monoclinic silicon diselenide (space group P2$_1$/c, no. 14), As replacing Si, Wyck. 4e, frac. coords 0.36 0.2 0.36, defect's lowest-energy growth limit by r²SCAN+rVV10 with HSE06 band edges → ΔH$_f$ (E$_F$ = E$_{VBM}$ + E$_g$/2) 0.90 eV
Cr3Si (space group Pm-3n) by B3LYP → calculated E$_{gap}$ 0.39 eV; vs lab value: band gap = 0 eV (A15, metallic, no gap)
anatase TiO2 (space group I41/amd), +0.8% uniaxial strain along [001] by Buckingham (force field) → volume 11.4 Å³/atom; vs lab value: unstrained TiO2 (I41/amd): volume = 12.01 Å³/atom (diffraction)
scheelite-type barium tungstate, barium 3d core state, reference: barium, in space group 229 by r2SCAN → binding energy with respect to the top of the valence band 777.48 eV, core-level binding energy shift -3.02 eV, initial-state contribution to the core-level shift -5.25 eV, BE shift due to core-hole screening 2.23 eV
monoclinic ordered Si$_{0.5}$Sn$_{0.25}$Ge$_{0.25}$ (space group Cc, no. 9), +2% [001] uniaxial strain by PBEsol → E$_{strain}$ 3.474 meV per atom, uniaxial stress (+ tensile, − compressive) 2.340 GPa
trigonal GeTi$_6$ (space group P31m, no. 157) by r2SCAN → density ρ 5.12 g/cm³, signed distance to the hull of all other phases (positive above) 56 meV per atom, cohesive energy (E$_{coh}$) 4.80 eV per atom, density of states at the Fermi level 0.67 per eV per atom
cubic BiSb$_3$Y$_4$ (space group Pm$\bar{3}$m, no. 221) by HSE06 → calculated E$_{gap}$ 0.00 eV
monoclinic GePSc$_4$Se$_2$ (space group P2/m, no. 10) by r2SCAN → electric field gradient (EFG) V$_{zz}$ at germanium nuclei 0.36 ×10²¹ V/m², Ge-site field-gradient asymmetry parameter 0.93, magnitude of e²qQ/h at the Ge site 1.73 MHz, maximum germanium nuclear quadrupole resonance (NQR) frequency 0.267 MHz, electric field gradient (EFG) V$_{zz}$ at phosphorus nuclei 0.20 ×10²¹ V/m², P-site field-gradient asymmetry parameter 0.95
monoclinic Al$_9$Ir$_2$ (space group P2$_1$/c, no. 14) by r2SCAN → root-mean-square displacement of iridium atoms along a at 298 K 0.056 angstrom, Ir rms displacement from equilibrium along b, ⟨u_b²⟩^(1/2), at 298 K 0.056 angstrom, rms thermal displacement of Ir atoms parallel to c at 298 K 0.057 angstrom, root-mean-square displacement of aluminum atoms along a at 298 K 0.094 angstrom, Al rms displacement from equilibrium along b, ⟨u_b²⟩^(1/2), at 298 K 0.088 angstrom, rms thermal displacement of Al atoms parallel to c at 298 K 0.098 angstrom
tetragonal Fe$_5$Ni (space group P4/mmm, no. 123) by r2SCAN → on-site magnetic moment m_Ni 0.76 Bohr magnetons
monoclinic Ba$_3$O$_9$Ti$_2$V (space group C2/m, no. 12) by r²SCAN+U → m$_e$* along [101] 0.65 m_e, electron effective mass along a direction 20° from [10$\bar{1}$] 1.4 m_e, effective electron mass in the b direction 1.4 m_e
tetragonal BHfInZr$_2$ (space group P4/mmm, no. 123) by r2SCAN → formation energy per atom -0.49 eV per atom
Zn4TeS3 (space group Pmn21) by HSEsol → static dielectric constant κ 8.8
orthorhombic AsBeK (space group Pnma, no. 62) by r2SCAN → energy spacing of the two uppermost valence bands 0.00 eV
tetragonal Mg$_4$SSe$_2$Te (space group P$\bar{4}$m2, no. 115), Te monovacancy, in the growth regime where the defect forms most readily by r²SCAN+rVV10 with HSE06 band edges → charge-state +2 formation energy (E$_F$ at the VB maximum) -1.05 eV, charge-state +1 formation energy (E$_F$ at the VB maximum) 0.15 eV, charge-state 0 formation energy (E$_F$ at the VB maximum) 1.35 eV, charge-state -1 formation energy (E$_F$ at the VB maximum) 3.80 eV, charge-state -2 formation energy (E$_F$ at the VB maximum) 7.09 eV
tetragonal HfPt$_9$Sc$_2$ (space group P4/mmm, no. 123) by r2SCAN → Sc 3d partial density of states at the Fermi level per eV per Sc atom 0.12, Hf 5d partial density of states at the Fermi level per eV per Hf atom 0.15, Pt 5d partial density of states at the Fermi level per eV per Pt atom 0.60
orthorhombic AlGa$_2$La (space group Cmcm, no. 63) by r2SCAN → formation energy per atom -0.60 eV per atom
monoclinic CoF$_4$Sn (space group C2, no. 5) by r²SCAN+U → energy above the convex hull 48 meV per atom, density ρ 4.81 g/cm³, spin-orbit-corrected formation energy per atom -2.338 eV per atom
CuTaO3 (space group C2/m) by r²SCAN+rVV10 → density ρ 7.32 g/cm³, signed distance to the hull of all other phases (positive above) 63 meV per atom, cohesive energy (E$_{coh}$) 6.46 eV per atom
orthorhombic copper zinc germanium sulfide (space group Ama2, no. 40), -3% equibiaxial strain in (001) by PBEsol → volume 17.9 Å³/atom
V12Ni (space group R-3m) by r2SCAN → nearest-neighbour V–V distance 2.28 angstrom, shortest V–Ni bond length 2.46 angstrom
orthorhombic B$_4$Ta$_3$W$_3$ (space group Amm2, no. 38) by r2SCAN → free-carrier plasma energy without interband screening 4.58 eV, lowest principal unscreened plasma frequency 4.14 eV, percentage of solar radiation absorbed by an opaque slab 42 %, luminous transmittance of a 10 nm thick film 21 %, width of the photon-energy range with hyperbolic dispersion 0.00 eV, average interband ε₂ between 800 and 2500 nm 40
CsCl-type cesium iodide by optB86b-vdW → K$_0$ 14 GPa; vs lab value: bulk modulus = 12.47 GPa (CsCl structure, Murnaghan fit to 45 kbar, piston displacement compression)
InCu (space group P63/mmc) by MACE-MPA-0 (machine-learned potential) → formation energy per atom 0.04 eV per atom
chalcopyrite-type zinc tin antimonide, Sb interstitial by r²SCAN+rVV10 with HSE06 band edges (remark: further charges may be stable) → (-1/0) CTL above the VBM 0.46 eV, (-1/0) CTL below the CBM 0.12 eV
PaTiCl6 (space group C2/m) by r²SCAN+U+rVV10 → electric field gradient (EFG) V$_{zz}$ at titanium nuclei -4.93 ×10²¹ V/m², Ti-site field-gradient asymmetry parameter 0.40, magnitude of e²qQ/h at the Ti site 29.4 MHz, maximum titanium nuclear quadrupole resonance (NQR) frequency 6.20 MHz
orthorhombic HfSb (space group Cmcm, no. 63) by r2SCAN → volume 22.9 Å³/atom
GaAl2As3 (space group Cc), Ga vacancy by r²SCAN with HSE06 band edges → zero-phonon line (ZPL) for hole capture at q = -3 1.28 eV, relaxation energy for hole capture in charge state -3 0.10 eV, free-to-bound emission peak (radiative hole capture, initial q = -3) 1.18 eV, emission linewidth at 300 K for hole capture by the -3 charge state 0.17 eV
amorphous ZrO$_2$–TiO$_2$–Al$_2$O$_3$–HfO$_2$ (74.3 mol% ZrO$_2$, 14.7 mol% TiO$_2$, 4.7 mol% Al$_2$O$_3$, 6.3 mol% HfO$_2$) by r²SCAN+rVV10 (remark: a learned potential made the glass) → average Born effective charge of Al 3.12 e, average Born effective charge of Hf 5.17 e, average Born effective charge of O -2.55 e, average Born effective charge of Ti 4.88 e, average Born effective charge of Zr 5.22 e
orthorhombic Co$_3$Cr (space group Pmmm, no. 47) by LDA → magnetization M 0.46 Bohr magnetons per atom
tetragonal AuPtSn$_2$Sr (space group P4/nmm, no. 129) by r2SCAN → ε″ (interband, 3 eV) 5.8, ε″ (interband, 5 eV) 6.9
tetragonal GeIn$_4$La$_3$(101) surface (space group I4/mcm, no. 140), outermost layer In, subsurface LaIn by r2SCAN → workfunction 3.54 eV